r²SCAN predicts that EuCuSn$_2$ in #63 has a compression modulus of 60 GPa.

r²SCAN gives Sr$_2$GeSi in #38 a compression modulus of 44 GPa.

r²SCAN predicts that Tb$_2$(CN$_2$)$_3$ in #12 has a compression modulus of 111 GPa.

r²SCAN predicts that Sc$_5$CuGa$_4$ in #123 has a compression modulus of 86 GPa.

HSE predicts that ZrTiPd in #129 has a compression modulus of 140 GPa.

PET-OMAD-S (machine-learned potential) predicts that LiCuHPS4 in P1 has a compression modulus of 32 GPa.

SOGGA11 predicts that W$_2$CrMn in #225 (using the V$_2$CrMn cell parameters) has a compression modulus of 365 GPa.

r²SCAN predicts that HoFe2Ge2 in I4/mmm has a compression modulus of 116 GPa.

r²SCAN gives NiP in Pbca a compression modulus of 163 GPa.

r²SCAN gives Nb6GaC4 in Cmcm a compression modulus of 239 GPa.

GFN1-xTB (tight binding) gives AgCu$_2$Cl$_4$ in #82 a compression modulus of 17 GPa.

r2SCAN+U+rVV10 gives TlV$_2$Cl$_8$ in #12 a compression modulus of 13 GPa.

r2SCAN+rVV10 gives AlSiSe in #166 a compression modulus of 40 GPa.

r²SCAN predicts that AgPtO$_2$ in #10 has a compression modulus of 141 GPa.

r²SCAN predicts that Y$_2$AlS in #63 has a compression modulus of 74 GPa.

r2SCAN0 predicts that eskolaite (chromic oxide) has a compression modulus of 253 GPa. In the lab, Cr2O3 (R-3c) shows a bulk modulus of 231 GPa (powder, X-ray diffraction under hydrostatic compression).

r²SCAN predicts that Tb$_3$InS$_6$ in #58 has a compression modulus of 87 GPa.

r2SCAN+U predicts that Ba$_2$MnNbO$_6$ in #15 has a compression modulus of 143 GPa.

HSE predicts that Mg$_2$TiGa in #123 has a compression modulus of 75 GPa.

r²SCAN gives Hf$_3$RhIr$_2$Al$_3$ in #189 a compression modulus of 178 GPa.

r2SCAN+U predicts that CaCuO$_2$ in #5 has a compression modulus of 90 GPa. Measurements on CaCuO2 (P4/mmm) find a bulk modulus of 96 GPa.

r²SCAN gives La$_2$PtAu$_3$Ga$_4$ in #115 a compression modulus of 106 GPa.

PET-OMat-S (machine-learned potential) gives Sn$_2$GeSi$_5$ in #160 a compression modulus of 64 GPa.

r²SCAN predicts that CuScAs2O7 in C2 has a compression modulus of 115 GPa.

r²SCAN gives Au2As in Fm-3m a compression modulus of 105 GPa.

r²SCAN predicts that Sc6ZrSn in P4/mmm has a compression modulus of 63 GPa.

GGA-PBEsol gives MgTlAsCl$_6$ in #149 a compression modulus of 21 GPa.

r²SCAN gives La$_2$GaAl$_2$Ge in #187 a compression modulus of 73 GPa.

r2SCAN+rVV10 predicts that Ba$_3$YSb$_3$ in #15 has a compression modulus of 35 GPa.

r²SCAN predicts that Sc$_2$MgInN in #123 has a compression modulus of 103 GPa.

r²SCAN predicts that La$_3$RuPb in #62 has a compression modulus of 49 GPa.

GGA-PBEsol predicts that CrFe$_3$ in #223 (remark: doubtful) has a compression modulus of 203 GPa.